We ran r2SCAN on Ta$_3$SnB$_2$ [P6$_3$/mmc] and found that its volume per atom is 15 Å³/atom.

When Y$_3$AgAl$_3$Si$_2$ [P$\bar{6}$2m] is calculated with HSEsol, the volume per atom is 19 Å³/atom.

When Sr2PoO [P4/nmm] is calculated with r2SCAN, the volume per atom is 28 Å³/atom.

We ran optB88-vdW on NbSe$_2$ [R$\bar{3}$m] and found that its volume per atom is 23 Å³/atom. In the lab, NbSe2 (P-6m2) shows a volume of 22.24 Å³/atom (diffraction).

When Cu2SiSe4 [I-42m] is calculated with PBEsol, the volume per atom is 21 Å³/atom.

When LaTi$_2$SnC [P4/mmm] is calculated with PBEsol, the volume per atom is 19 Å³/atom.

We ran AM05 on A15 V$_3$Si [Pm$\bar{3}$n] and found that its volume per atom is 13 Å³/atom. Experiment gives it a volume of 13.03 Å³/atom (diffraction).

When AuSn [I4/mmm] is calculated with PET-MAD-S 1.6 (machine-learned potential), the volume per atom is 24 Å³/atom. Experiment gives AuSn (P63/mmc) a volume of 22.35 Å³/atom (diffraction).